Computed values

- ZrTaRh2 (Amm2): DFT (r2SCAN) states at the Fermi level 0.70 per eV per atom
- NiTaP8 (P-31c): DFT (r2SCAN) states at the Fermi level per eV per atom of its element (Ta 5d) 1.60, states at the Fermi level per eV per atom of its element (Ni 3d) 0.24, states at the Fermi level per eV per atom of its element (P 3p) 0.18
- ZnLa2 (Pnma): DFT (r2SCAN) interband ε2 (3 eV) 8.3, interband ε2 (5 eV) 5.2
- MgBaAs2 (Fmm2): r²SCAN+rVV10 electrons per atom (filled shells, Ba 5p) 6.0, band centre from the Fermi level (filled shells, Ba 5p) -13.47 eV, electrons per atom (filled shells, As 4s) 1.8, band centre from the Fermi level (filled shells, As 4s) -10.34 eV, electrons per atom (filled shells, As 4p) 4.4, band centre from the Fermi level (filled shells, As 4p) -2.35 eV
- PrPd2Si2 (I4/mmm): DFT (r2SCAN) width of hyperbolic range 0.00 eV, mean interband ε2 from 800 to 2500 nm 26
- Ni3Fe4(11-20) surface (R3m), 3.7 Å thick: DFT (PBEsol) surface energy 2.63 J/m²
- film of largely disordered TlZr on amorphous Al2O3, with 4.5 O/nm² at the interface: r²SCAN with HSE06 band edges (remark: a learned potential made the glass; doubtful) hole barrier 4.559 eV
- wurtzite beryllium oxide, O vacancy (VO): hybrid DFT (HSE06) (remark: some electrons of v_O(-4) may be the host's own; v_O(-4) has rearranged away from the named sites; v_O(-4) may not be converged; the host may rearrange around v_O(-4)) net spin moment (charge -4) 0 μB
- NaLiTa2S4 (P-3m1): DFT (PBEsol) volume 16.4 Å³ per atom
- Bi6SnO12 (R-3): DFT (r2SCAN) volume 15.1 Å³ per atom
- MoPd2Si3 (Pmc21): DFT (r2SCAN) colour CIELAB (L*) 73, colour CIELAB (a*) 0.00, colour CIELAB (b*) 1, colour CIELAB (C*) 1
- AcAg2Ge2 (I4/mmm): DFT (r2SCAN) resistivity times mean free path along worst axis 21.9 ×10⁻¹⁶ Ω m²
- Bi2AsSe3 (P-3m1): r²SCAN+D4 formation energy -0.32 eV per atom
- Ba5As2OSe (Cmc21): r²SCAN+rVV10 bulk modulus 32 GPa
- molybdenum mononitride (P63/mmc), dilute substitutional Sr impurity at the Mo site (SrMo): DFT (r2SCAN) (remark: with a chemical potential of 0.0 eV for the replaced atom) heat of solution from its element 1.23 eV
- Zn3Ir2RhY3 (P-62m): DFT (r2SCAN) states at Fermi level with spin-orbit coupling 0.44 per eV per atom, cohesive energy with spin-orbit coupling 4.58 eV/atom
- cubic InP(110)/cubic Ge(110) junction: hybrid DFT (HSE06) (remark: this method missed its lab check) conduction offset (film less substrate) -0.18 eV [expt.: the interface of Ge with InP: conduction band offset 0.04 eV (Ge's edge is the higher, (110) face, amorphous Ge on InP(110), photoemission)]
- carbon diselenide (Pa-3): evGW0+BSE binding energy of the lowest direct exciton 2.534 eV, refractive index at 589 nm with excitons 1.865
- IrRuCa2O6 (P21/c): DFT (r2SCAN) shear modulus 79 GPa, Young's modulus 209 GPa
- Li2In2SiSe6 (Cc), Li vacancy, site 4a at 0 0.1 0, in the growth that favours it most: r²SCAN+rVV10 with HSE06 band edges (remark: further charges may be stable) formation energy with Fermi level in mid gap 0.32 eV
- PtBi2 contact on InGaAs2(001): DFT (r2SCAN) interface energy 0.62 J/m²
- SnCdAg2SeS3 (Cm), substitutional In impurity at the Cd site (InCd), at the chemical potential limit most favorable to the defect: r²SCAN+rVV10 with HSE06 band edges formation energy with Fermi level at valence band top (charge +1) -0.25 eV, formation energy with Fermi level at valence band top (charge 0) 0.86 eV
- CuPtLaGe2 (I-4m2): DFT (r2SCAN) electrons per atom (filled shells, Cu 3d) 9.7, band centre from the Fermi level (filled shells, Cu 3d) -3.17 eV, electrons per atom (filled shells, Ge 4s) 1.4, band centre from the Fermi level (filled shells, Ge 4s) -9.08 eV, electrons per atom (filled shells, Ge 4p) 3.0, band centre from the Fermi level (filled shells, Ge 4p) -3.41 eV
- hexagonal LaCu2(10-10) grown on tetragonal Bi2O2Te(101): r²SCAN+rVV10 shortest distance across 2.24 Å
- Fm-3m NaH(100) on Ia-3 Sc2O3(100): r²SCAN+rVV10 work of separation 1.19 J/m², shortest distance across 1.98 Å, interface dipole -0.404 eV
- GaBiTeO6 (P-31c): hybrid DFT (HSE06) calculated least direct gap 3.94 eV, calculated band gap with spin-orbit coupling 3.09 eV [expt.: GaBiTeO6 (P312): band gap 3.49 eV (298 K, UV-vis diffuse reflectance)]
- t-hafnia, mobile holes (h⁺): r²SCAN with spin–orbit coupling Seebeck coefficient at 300 K (doping 1e+18 per cm³) 787 μV/K, Seebeck coefficient at 300 K (doping 1e+19 per cm³) 589 μV/K, Seebeck coefficient at 300 K (doping 1e+20 per cm³) 392 μV/K, Seebeck coefficient at 300 K (doping 1e+21 per cm³) 206 μV/K
- InPb2KBr6 (R3): r²SCAN shifted to the HSE06 gap with spin–orbit coupling refractive index at long wavelengths 2.15, electronic permittivity 4.62, refractive index at 589 nm 2.36, birefringence at long wavelengths 0.053, birefringence at 589 nm 0.081, onset of direct absorption at 1 per μm 2.29 eV
- Na2Li3FeO4 (Pnnm): r²SCAN+U mean on site force constant (Na) 54 N/m, mean on site force constant (Li) 91 N/m, mean on site force constant (Fe) 375 N/m, mean on site force constant (O) 168 N/m
- C10H5ClF2N2OS (P-1): r²SCAN+rVV10 formation energy -0.27 eV per atom
- barium trimolybdate (P21/c): hybrid DFT (HSE06) calculated band gap 3.88 eV
- Pu3CuK2O12 (C2/m): DFT (r2SCAN) net magnetic moment 0.00 μB per atom